Calculated properties

phonons alone in PBEsol, at 300 K run on Al₂La₂I (space group #194) finished: electron mean free path at 300 K = 9.3 nm
PBE run on SrRu6As4 (space group P-6m2) finished: crystal density = 9.41 g/cc, energy above the lowest-energy combination of other phases = 97 meV/atom, atomization energy per atom = 5.22 eV atom⁻¹, D(EF) = 0.52 per eV per atom
GFN1-xTB (tight binding) run on nickel disilicide (space group #225) finished: lowest optical phonon frequency at Γ (imaginary shown as negative) = 175.0 1/cm
PBEsol run on ZnMg₃Si₂O₈ (space group #164) finished: static relative permittivity = 9.5
r2SCAN+rVV10 run on NiKAs (space group #129) finished: magnetic moment per atom = 0.00 μ_B/atom
phonons alone in r2SCAN, at 300 K run on Zr₂NH₂ (space group #164) finished: r2SCAN electron mean free path at 300 K = 5.7 nm
r2SCAN run on Hf₆SiAs₂ (space group #189) finished: crystal density = 12.16 g/cc, atomization energy per atom = 6.23 eV atom⁻¹, D(EF) = 0.30 per eV per atom
r2SCAN run on Ir₂Mg₃H₃ (space group #156) finished: crystal density = 7.96 g/cc, atomization energy per atom = 3.59 eV atom⁻¹, D(EF) = 0.367 per eV per atom
r2SCAN run on AlSr₃N (space group #221) finished: atomic volume = 29.1 Å^3/atom
r2SCAN+rVV10 run on ScSrF₅ (space group #63) finished: theoretical band gap Eg = 6.81 eV
r2SCAN+rVV10 run on AlRbSiTe₄ (space group #15) finished: E_f = -0.53 eV atom⁻¹
PBE run on CdLiPO₄ (space group #82), (110)-plane biaxial strain: -0.8% finished: static relative permittivity = 6.4
PET-OMAD-S (machine-learned potential) run on antifluorite lithium selenide, -1.6% [001] uniaxial strain finished: strain energy = 0.759 meV/atom, uniaxial stress (tension positive) = -0.883 GPa
PBEsol run on ThCr2Si2-type Ir₂LaSi₂ (remark: without LO-TO splitting) finished: highest Γ-point phonon frequency = 415 1/cm
r2SCAN+U run on VMnO₂F₄ (space group #1) finished: bulk modulus = 32 GPa
r2SCAN run on Mo3Te4 (space group R-3) finished: atomic volume = 26.4 Å^3/atom [lab value: volume = 24.94 Å³/atom (293 K, diffraction)]
r2SCAN+rVV10 run on HfSSe (space group P21/m), sheet, 2 layers (remark: doubtful: it includes the strain energy of another functional's geometry) finished: cleavage energy = 0.28 J m-2
PBE run on osmium monosilicide (space group #198), lattice fixed to that of CoSi (remark: without LO-TO splitting) finished: highest Γ-point phonon frequency = 590 1/cm
r2SCAN run on ScLiTe₂ (space group #141) finished: atomic volume = 26.0 Å^3/atom
DD-r2SCANH with spin-orbit coupling run on alpha-lead tetrafluorostannate (space group #129) finished: theoretical band gap Eg = 5.20 eV [lab value: PbSnF4 (fluorite, Fm-3m): band gap = 3.5 eV (quenched to room temperature)]
PBEsol run on LiSrP (space group Pnma) finished: atomic volume = 21.0 Å^3/atom
r2SCAN run on TiZnCu₂S₄ (space group #82) finished: electronic contribution to the dielectric constant = 10.42
PBEsol run on CuRuTi₂ (space group #99) finished: lowest optical phonon frequency at Γ (imaginary shown as negative) = 152.0 1/cm
r2SCAN+rVV10 run on Al₂BiSe₄ (space group #126) finished: highest Γ-point phonon frequency without LO–TO splitting = 449 1/cm, phonon frequency ω of the strongest Raman-active mode with 120 < ω < 400 cm⁻¹ = 128 1/cm, Raman efficiency of the most intense line between 120 and 400 cm⁻¹ = 2391.0 10⁻⁹ per cm and steradian, total Raman efficiency S_tot in the 120–400 cm⁻¹ window without LO lines = 4044.1 10⁻⁹ per cm and steradian, peak area of the strongest Raman mode in the 120–400 cm⁻¹ region normalized to the area of the entire spectrum = 37 %